| compound | symmetry | method | average volume per atom [Å³/atom] | measured |
|---|---|---|---|---|
| Tl2RuOF5 | I4mm, #107 | r2SCAN meta-GGA | 17.4 | - |
| Cs2CaNb2O7 | I4/mmm, #139 | r2SCAN meta-GGA | 16.0 | - |
| PrCoC2 | Cc, #9 | r2SCAN meta-GGA | 13.2 | - |
| GaSnPo | R-3m, #166 | r²SCAN+rVV10 | 33.6 | - |
| Ba4P2O | Cmce, #64 | B1WC | 30.5 | - |
| Cd3S2Se | P6_3mc, #186 | r²SCAN+D3(BJ)-ATM | 26.2 | - |
| SnTiO3 | P2_1/m, #11 | r2SCAN meta-GGA | 14.5 | - |
| LiTlZn2O4 | I-42m | r2SCAN meta-GGA | 12.7 | - |
| FeSi3 | P2_1/m, #11 | r2SCAN meta-GGA | 13.6 | - |
| Pt2Tl3Sn | Pn-3m | r2SCAN meta-GGA | 23.9 | - |
| Ru | R-3m, #166 | GFN1-xTB (tight binding) | 14.1 | Ru (P63/mmc): volume 13.57 Å³/atom (diffraction) |
| Hg3RuO2F6 | P-3m1, #164 | r²SCAN+rVV10 | 16.7 | - |
| Zr4BiAsP2 | P-6m2, #187 | r2SCAN meta-GGA | 20.7 | - |
| Cu2Cr3VS8 | R-3m, #166 | HSE06 hybrid DFT | 17.2 | - |
| Np3S5 | Pnma | r2SCAN meta-GGA | 22.4 | volume 21.89 Å³/atom (100 K, diffraction) |
| InGeO3 | P-31m, #162 | PBE0-1/3 | 14.4 | - |